{"compound": "Ag₂CuGeSe₄", "space_group": "I4̄", "method": "DFT (r2SCAN)", "elastic tensor component C11 [GPa]": 72.1, "elastic tensor component C12 [GPa]": 58.4, "elastic tensor component C13 [GPa]": 53.0, "elastic tensor component C33 [GPa]": 65.5, "elastic tensor component C44 [GPa]": 18.3, "elastic tensor component C66 [GPa]": 23.7}
{"compound": "ScPd₃Cu₂", "space_group": "Cmmm", "method": "DFT (r2SCAN)", "avg. Bader charge (Sc) [e]": 1.63, "avg. Bader charge (Pd) [e]": -0.62, "avg. Bader charge (Cu) [e]": 0.11}
{"compound": "InPuCl₅", "space_group": "P1", "method": "r2SCAN+U", "number of 5s electrons per indium atom in filled states": 1.4, "occupied In 5s band center relative to the valence band maximum [eV]": -3.03, "number of 5p electrons per indium atom in filled states": 1.0, "number of 6d electrons per plutonium atom in filled states": 1.7, "number of 5f electrons per plutonium atom in filled states": 5.2, "occupied Pu 5f band center relative to the valence band maximum [eV]": -0.77}
{"compound": "LaAu2Al3", "space_group": "P6/mmm", "method": "DFT (r2SCAN)", "absorptive part of the interband relative permittivity at 0.5 eV": 46, "absorptive part of the interband relative permittivity at 0.75 eV": 44, "absorptive part of the interband relative permittivity at 1 eV": 30, "absorptive part of the interband relative permittivity at 1.25 eV": 24, "absorptive part of the interband relative permittivity at 1.5 eV": 24, "absorptive part of the interband relative permittivity at 2 eV": 20}
{"compound": "La₆Mg₅Ga", "space_group": "Cmmm", "method": "DFT (r2SCAN)", "elastic tensor component C11 [GPa]": 76.3, "elastic tensor component C12 [GPa]": 4.6, "elastic tensor component C13 [GPa]": 30.1, "elastic tensor component C22 [GPa]": 74.9, "elastic tensor component C23 [GPa]": 30.3, "elastic tensor component C33 [GPa]": 47.9}
{"compound": "Ba₂Co(OH)₆", "space_group": "P2₁/c", "method": "r2SCAN+U", "K0 [GPa]": 44}
{"compound": "paolovite (Pd₂Sn)", "system": "(100) slab", "method": "DFT (r2SCAN)", "work function Φ [eV]": 4.5}
{"compound": "Pd2Zn3", "space_group": "R-3m", "method": "DFT (r2SCAN)", "ΔHf [eV atom⁻¹]": -0.5}
{"compound": "TiTa₂CN₂", "space_group": "P3̄m1", "method": "DFT (r2SCAN)", "calculated density [g cm⁻³]": 11.91, "average nearest-neighbor distance ⟨dNN⟩ [Å]": 2.167, "lattice parameter a [Å]": 3.094, "unit cell dimension c [Å]": 7.566, "mean distance between the tantalum site and the 6 closest atoms [Å]": 2.204}
{"compound": "MgAl2O4 spinel", "space_group": "Fd-3m", "system": "-1.6% biaxial strain in the (111) plane", "observed": "unstrained MgAl2O4 (Fd-3m): volume = 9.42 Å³/atom (diffraction)", "method": "PET-MAD-S 1.6+D3(BJ) (machine-learned potential)", "average volume per atom [Å³ per atom]": 9}
{"compound": "iron(II) tetrafluoroborate (Fe(BF₄)₂)", "space_group": "C2/m", "method": "r2SCAN+U+rVV10", "net magnetization [Bohr magnetons per atom]": 0.0}
{"compound": "MoOI2", "space_group": "C2/m", "method": "r2SCAN+U+rVV10", "avg. Bader charge (Mo) [e]": 1.80, "avg. Bader charge (O) [e]": -1.06, "avg. Bader charge (I) [e]": -0.37}
{"compound": "Sc₂In₃AlN₆", "space_group": "Pmm2", "system": "neutral antisite Sc on the In sublattice (site 3 of 3), 48-atom host supercell", "method": "DD-r2SCANH", "calculated largest spacing between adjacent energy levels near the Fermi level [eV]": 2.399, "calculated energy gap between occupied and unoccupied states [eV]": 2.399}
{"compound": "Sc₂Co₂In", "space_group": "Immm", "method": "DFT (r2SCAN)", "Vzz at the Sc nucleus [×10²¹ V/m²]": -1.32, "(Vxx − Vyy)/Vzz at the Sc site": 0.59, "magnitude of e²qQ/h at the Sc site [MHz]": 7.01, "highest Sc NQR frequency [MHz]": 1.45, "Vzz at the Co nucleus [×10²¹ V/m²]": 1.31, "(Vxx − Vyy)/Vzz at the Co site": 0.08}
{"compound": "C₁₄H₁₆N₄S₂Si", "space_group": "P1̄", "method": "r2SCAN+rVV10 shifted to the HSE06 gap", "refractive index at 589 nm nearly normal to the ac plane": 1.77, "n(589 nm) at 33° from c": 1.92, "principal refractive index at 589 nm (28° from a)": 1.93}
{"compound": "Ca₂Ni₃RuP₄", "space_group": "P4̄m2", "method": "DFT (r2SCAN)", "K0 [GPa]": 129}